## CrAs2O7 in P1
r2SCANh results
calculated minimum direct band gap: 1.39 eV
ρ_calc: 4.42 g/cm3

## BiSbSeTe2 in Pm, two-dimensional crystal, layer number N = 1
DFT-LDA results
remark: doubtful
conduction band minimum below the vacuum level: 4.72 eV

## Ge2ON2 in Cmc21
r²SCAN results
calculated bandgap: 3.39 eV

## Cs6PtS2 in Pnma
r2SCAN+rVV10 results
ρ_calc: 5.05 g/cm3
decomposition energy (negative if stable): 0 meV atom⁻¹
atomization energy per atom: 2.77 eV per atom

## Rb3SBr in R3c
HSE results
calculated bandgap: 2.35 eV

## Ti2AuN MAX phase
phonons alone in PBEsol, at 300 K results
electronic mean free path ℓ at T = 300 K: 10.9 nm

## NiSn2 in Pa-3
GGA-PBE results
ρ_calc: 7.64 g/cm3
atomization energy per atom: 3.75 eV per atom
electronic DOS g(E_F): 0.56 per eV per atom

## Rh2RuTeS in P4mm
r²SCAN results
ρ_calc: 9.12 g/cm3
decomposition energy (negative if stable): 174 meV atom⁻¹
atomization energy per atom: 4.70 eV per atom
electronic DOS g(E_F): 0.31 per eV per atom

## AgSn in I41/amd
GGA-PBEsol results
V/N: 20.9 Å3/atom

## SrTh2N2F4 in I4/mmm
r²SCAN results
electronic part of the relative permittivity (ε_el): 3.89
minimum optical phonon frequency at q = 0: 76 cm⁻¹
highest phonon frequency at Γ with the non-analytical term correction: 641 cm⁻¹
total bandwidth of hyperbolic dispersion: 420 cm⁻¹

## BiAlO3 in I4/mcm
r²SCAN results
calculated bandgap: 2.04 eV

## Ba2CuPO in P63/mmc
r²SCAN results
V/N: 22.4 Å3/atom

## UTaB4 in Cmmm
GGA-PBE results
ρ_calc: 11.77 g/cm3
decomposition energy (negative if stable): 77 meV atom⁻¹
atomization energy per atom: 7.13 eV per atom
electronic DOS g(E_F): 0.85 per eV per atom

## Sc2GaAlO6 in P-6m2, -3.6% biaxial strain in the (11-20) plane
SevenNet-0 (machine-learned potential) results
total energy per atom referenced to zero strain: 24.46 meV atom⁻¹
average of the two in-plane principal stresses (tension taken as positive): -9.802 GPa

## Ti2PtBi2 in P-3m1, spin-unpolarized
r2SCAN+D4 results
ρ_calc: 10.27 g/cm3
electronic DOS g(E_F): 0.531 per eV per atom

## In2Sb2Te5Se, sheet
HSE results
remark: doubtful
conduction band minimum below the vacuum level: 4.32 eV

## rock-salt VC in Fm-3m
r²SCAN results
net magnetization: 0.00 μ_B/atom

## MgTaB4 in P6/mmm
GGA-PBE results
net magnetization: 0.00 μ_B/atom

## OsO2 in P42/mnm, ε_biax = -1.5% in the (110) plane
GGA-PBEsol results
V/N: 10.3 Å3/atom
experimental value: unstrained OsO2 (P42/mnm): volume 10.75 Å³/atom (diffraction)

## Li2O2 in P-6m2
r2SCAN, of the electrons alone, at long wavelengths results
refr. index: 1.655
refractive index anisotropy (Δn): 0.291

## c-BN, at 5 gigapascals
PET-OMAD-S (machine-learned potential) results
V/N: 5.8 Å3/atom
experimental value: BN (F-43m) at ambient pressure: volume 5.91 Å³/atom (diffraction)

## NbZr2N3 in P-3m1
GGA-PBE results
DOS near E_F (about ±0.2 eV): 0.367 states/eV per atom

## GaSe, two-dimensional crystal, double layer, 180° relative rotation, Se facing a hollow of the other layer
DFT-LDA results
conduction band minimum below the vacuum level: 4.31 eV

## Li2SO4 in I4/m
r2SCAN+rVV10 results
heat of formation: -2.02 eV per atom
experimental value: Li2SO4 (P21/c): formation enthalpy -1436.4 kJ/mol, or -2.1268 eV/atom (298.15 K, solution calorimetry)